{"compound": "In6NP2As3", "space_group": "P3m1", "system": "-1% biaxial strain in the (0001) plane", "method": "DFT-PBEsol", "remark": "without LO-TO splitting", "highest optical phonon frequency at Γ [cm⁻¹]": 491}
{"compound": "Li6Eu2P5", "space_group": "I4/mmm", "method": "DFT-r2SCAN", "bare intraband plasma frequency ħω_p [eV]": 1.48, "lowest bare plasma energy over all polarisations [eV]": 1.06, "lowest plasmon energy ħω_pl [eV]": 15.25, "total solar absorptance of an opaque surface [%]": 72, "visible light transmittance of a 10 nm film [%]": 58, "width of the photon-energy range with hyperbolic dispersion [eV]": 0.00}
{"compound": "Pnma MgB4(001) on C2/c SrAl4O7(100)", "method": "r2SCAN+rVV10", "work of separation W_sep [J/m2]": 1.43, "shortest interatomic distance across the interface [Å]": 1.44, "interfacial dipole [eV]": 2.00}
{"compound": "Rb3ErTm2Te6", "space_group": "C2/m", "method": "r2SCAN+rVV10", "cell volume per atom [Å³/atom]": 36}
{"compound": "InSiP3", "space_group": "Pnma, orthorhombic", "system": "self-trapped hole", "method": "DFT-r2SCAN", "remark": "no self-trapped carrier was found", "polaron self-trapping energy [eV]": 0.00}
{"compound": "IrZn3", "space_group": "I4/mmm", "method": "DFT-r2SCAN", "elastic tensor component C11 [GPa]": 208, "elastic tensor component C12 [GPa]": 177, "elastic tensor component C13 [GPa]": 127, "elastic tensor component C33 [GPa]": 236, "elastic tensor component C44 [GPa]": 73.4, "elastic tensor component C66 [GPa]": 130}
{"compound": "V5MnRu2", "space_group": "I4/mmm", "method": "DFT-r2SCAN", "modulus of rigidity (G) [GPa]": 101, "tensile modulus [GPa]": 245, "Poisson's ratio": 0.22, "crystal density [g/cm^3]": 8.20, "bulk modulus −V(∂P/∂V) [GPa]": 145, "universal anisotropy factor AU": 0.40}
{"compound": "neodymium aluminum oxide", "space_group": "R-3c, rhombohedral", "method": "DFT-r2SCAN", "mean Nd on-site force constant [N/m]": 212, "mean Al on-site force constant [N/m]": 331, "mean O on-site force constant [N/m]": 222}
{"compound": "chalcopyrite CGSe", "method": "vdW-DF2", "cell volume per atom [Å³/atom]": 25, "experiment": "volume 21.76 Å³/atom (293 K, diffraction)"}
{"compound": "YPdAs", "space_group": "Pnma", "system": "at 600 K", "method": "DFT-r2SCAN", "cubic anharmonicity of the forces at classical thermal amplitudes as a percentage of the harmonic term": 26, "percentage of the inverse lifetime of heat-carrying phonons due to four-phonon collisions": 18, "percent of lattice heat conduction due to interband phonon tunneling": 18}
{"compound": "ordered GaSb0.75As0.25", "space_group": "I-42m, tetragonal", "method": "r2SCAN+rVV10", "remark": "without LO-TO splitting", "highest optical phonon frequency at Γ [cm⁻¹]": 247}
{"compound": "Ir3Ge7", "space_group": "Im-3m", "system": "Ir 4f core level, reference: iridium, in space group 225", "method": "DFT-r2SCAN", "XPS binding energy referenced to EF [eV]": 61.11, "core-level shift (CLS) [eV]": 0.31, "initial-state contribution to the binding energy shift [eV]": -0.04, "final-state part of the XPS binding energy shift [eV]": 0.35}
{"compound": "rock salt vanadium(III) nitride", "space_group": "Fm-3m, cubic", "method": "r2SCAN0", "cell length a [Å]": 4.196, "experiment": "a = 4.128 Å (NaCl type)"}
{"compound": "PdIr2Rh3", "space_group": "P4/mmm, tetragonal", "method": "DFT-r2SCAN", "modulus of rigidity (G) [GPa]": 153, "tensile modulus [GPa]": 389, "Poisson's ratio": 0.27, "crystal density [g/cm^3]": 15.7, "bulk modulus −V(∂P/∂V) [GPa]": 286, "universal anisotropy factor AU": 0.17}
{"compound": "I-4 ZnGa2S4(100) on Cmcm Ta3N5(110)", "method": "r2SCAN+rVV10 with HSE06 band edges", "band offset VBM(ZnGa2S4) − VBM(Ta3N5) [eV]": 0.189, "band offset CBM(ZnGa2S4) − CBM(Ta3N5) [eV]": 1.53}
{"compound": "PtGe2", "space_group": "Pnnm", "system": "-2% biaxial strain in the (001) plane", "method": "PET-OMAD-S (machine-learned potential)", "cell volume per atom [Å³/atom]": 17, "experiment": "unstrained PtGe2 (Pnnm): volume 17.39 Å³/atom (diffraction)"}
{"compound": "RuCo2Si2", "space_group": "I4/mmm, tetragonal", "system": "+1% biaxial strain in the (001) plane", "method": "PET-OMat-S (machine-learned potential)", "softest optical mode frequency at q = 0 (negative if unstable) [cm⁻¹]": -55.62}
{"compound": "ordered Mg0.5Zn0.5O", "space_group": "P3m1, trigonal", "method": "DFT-r2SCAN", "elastic tensor component C11 [GPa]": 208, "elastic tensor component C12 [GPa]": 116, "elastic tensor component C13 [GPa]": 102, "elastic tensor component C33 [GPa]": 180, "elastic tensor component C44 [GPa]": 47.2, "elastic tensor component C14 [GPa]": -1.0}
{"compound": "Zn4CuMg5", "space_group": "P4/mmm, tetragonal", "method": "DFT-r2SCAN", "ΔHf [eV atom⁻¹]": -0.1}
{"compound": "Ir5Sc2Sb", "space_group": "Pbam, orthorhombic", "method": "DFT-r2SCAN", "average QTAIM atomic volume of Sc [Å3]": 8.9, "average QTAIM atomic volume of Ir [Å3]": 18.3, "average QTAIM atomic volume of Sb [Å3]": 16.5}
{"compound": "Ce2TeS2", "space_group": "P-3m1, trigonal", "method": "r2SCAN+rVV10", "principal EFG component Vzz at the Te site [×10²¹ V/m²]": 0.15, "asymmetry parameter of the electric field gradient at Te": 0.00, "principal EFG component Vzz at the S site [×10²¹ V/m²]": -0.80, "asymmetry parameter of the electric field gradient at S": 0.00, "magnitude of CQ(S) [MHz]": 1.35, "S NQR frequency ν_NQR (highest line) [MHz]": 0.675}
{"compound": "Pd2ZrIn", "space_group": "Fm-3m", "method": "DFT-r2SCAN", "one-dimensional rms displacement of Pd atoms at 0 K [Å]": 0.047, "one-dimensional rms displacement of Zr atoms at 0 K [Å]": 0.039, "one-dimensional rms displacement of In atoms at 0 K [Å]": 0.039}
{"compound": "In2AgY3", "space_group": "P-3m1, trigonal", "method": "DFT-r2SCAN", "DOS at EF [per eV per atom]": 0.62}
{"compound": "anti-CdI2-type Ti2O", "space_group": "P-3m1", "method": "DFT-r2SCAN", "N_3d(EF) of Ti in states/(eV·Ti atom)": 0.44, "N_2p(EF) of O in states/(eV·O atom)": 0.032}
{"compound": "Zn3CdMgS5", "space_group": "R3m, rhombohedral", "system": "+1% biaxial strain in the (0001) plane", "method": "DFT-r2SCAN", "out-of-plane strain normal to (0001) [%]": -0.674}
{"compound": "CeK2I4Cl2", "space_group": "C2/m, monoclinic", "method": "r2SCAN+rVV10", "valence-band separation Ev1 − Ev2 [eV]": 0.25}
{"compound": "α-MgCl2", "space_group": "R-3m", "system": "at 600 K", "method": "r2SCAN+rVV10", "frequency at which the normalised accumulated lattice thermal conductivity reaches 50% [cm⁻¹]": 84, "frequency at which the normalised accumulated lattice thermal conductivity reaches 90% [cm⁻¹]": 174}
{"compound": "Cs3Y2BiSe6", "space_group": "C2/m", "method": "DFT-HSE06", "calculated direct band gap [eV]": 3.36, "calculated band gap with SOC [eV]": 2.61, "calculated direct band gap with SOC [eV]": 2.61}
{"compound": "TlInCr2O8·2H2O", "space_group": "C2/m, monoclinic", "method": "DFT-r2SCAN", "valence-band separation Ev1 − Ev2 [eV]": 0.59}
{"compound": "CoHfGe2", "space_group": "P4/nmm, tetragonal", "method": "mBEEF", "remark": "doubtful: it includes the strain energy of another functional's geometry", "ΔHf [eV atom⁻¹]": -0.5}
{"compound": "Ni7YO12", "space_group": "Im-3, cubic", "method": "DFT-HSE06", "calculated single-spin-channel band gap [eV]": 3.06}
{"compound": "K3SmU2S6", "space_group": "C2/m", "method": "DFT-HSE06", "remark": "4f levels left out", "calculated E_gap [eV]": 0.7}